Compound & Symmetry & Case & Functional & Remark & Result & measured \\
\hline
SrLa2In6 & P6/mmm & - & r2SCAN & - & wavelength (dip in reflectance) 450 nm; reflectance (dip in reflectance) 46 % & - \\
trigonal titanium vanadium aluminum carbide Ti$_3$VAl$_2$C$_2$ & P3m1, #156 & - & r2SCAN & - & interband ε2 (0.5 eV) 49; interband ε2 (0.75 eV) 32; interband ε2 (1 eV) 28; interband ε2 (1.25 eV) 25; interband ε2 (1.5 eV) 20; interband ε2 (2 eV) 15 & - \\
GaAl2Sb3 & P3m1 & P3m1 order with 33% unlike pairs & PBEsol & - & volume 28.9 Å³ per atom & - \\
monoclinic Sn$_2$Ge$_2$STe$_3$ & Pm, #6 & - & HSE06 & - & theoretical band gap 0.72 eV & - \\
AgNTi3 & Pm-3m & - & r2SCAN & - & interband ε2 (0.5 eV) 36; interband ε2 (0.75 eV) 24; interband ε2 (1 eV) 27; interband ε2 (1.25 eV) 24; interband ε2 (1.5 eV) 34; interband ε2 (2 eV) 23 & - \\
rhombohedral cesium gallium uranium sulfide Cs$_3$GaU$_3$S$_8$ & R-3m, #166 & - & r²SCAN+rVV10 & - & nearest neighbours (U–S) 2.70 Å; nearest neighbours (Ga–S) 2.88 Å; nearest neighbours (Cs–S) 3.45 Å & - \\
tetragonal Hf$_2$MoPd intermetallic & P4/mmm, #123 & - & r2SCAN & - & colour CIELAB (L*) 77; colour CIELAB (a*) -1; colour CIELAB (b*) 3; colour CIELAB (C*) 4 & - \\
tetragonal HfZr$_2$Ga$_2$ intermetallic & P4/mbm, #127 & - & r2SCAN & - & energy of formation -0.60 eV per atom & - \\
rhombohedral silver platinum fluoride Ag$_2$PtF$_6$ & R-3, #148 & - & r²SCAN with spin–orbit coupling & - & valence spin splitting 0.00 meV; valence spin splitting coefficient α 0.00 eV Å; conduction spin splitting 0.00 meV; conduction spin splitting coefficient α 0.00 eV Å & - \\
LiYPaS4 & Imma & - & HSE06 & - & theoretical band gap 1.59 eV & - \\
monoclinic rubidium scandium bromide RbSc$_2$Br$_6$ & C2/m, #12 & - & HSE06 & - & theoretical band gap 1.54 eV & - \\
cubic SnO$_2$ & Pa-3, #205 & - & HSE12s & - & theoretical smallest direct gap 3.171 eV & SnO2 (rutile, P42/mnm): band gap = 3.8 eV (powder, UV-vis-NIR diffuse reflectance) \\
Cs2SnF6 & P-3m1 & - & HSE06 & - & theoretical least direct gap 8.05 eV; theoretical band gap with spin-orbit coupling 8.00 eV & - \\
monoclinic Ba$_3$Si$_2$P$_4$ & C2/c, #15 & - & HSE06 & - & theoretical band gap 1.24 eV & - \\
orthorhombic titanium cobalt arsenide TiCoAs & Pnma, #62 & conduction-band electrons & r²SCAN with spin–orbit coupling & The undoped crystal's own electrons and holes change the coefficient by 10 μV/K or more up to 10²⁰ per cm³ at 300 K, up to 10²¹ at 600 K and up to 10²¹ at 900 K, and the second set's often at heavier doping and lower temperature too. Those values hang on the overlap, and on giving electrons and holes the same relaxation time. r2SCAN can close a real gap. HSE06 gives these bands no gap & Seebeck coefficient at 900 K (doping 1e+18 per cm³) -8 μV/K; Seebeck coefficient at 900 K (doping 1e+19 per cm³) -8 μV/K; Seebeck coefficient at 900 K (doping 1e+20 per cm³) -11 μV/K; Seebeck coefficient at 900 K (doping 1e+21 per cm³) -34 μV/K & - \\
Nb2ZrSeTe5 & P3m1 & +2.4% biaxial strain in the (0001) plane & HSE06+D3(BJ) & - & theoretical band gap 0.00 eV & - \\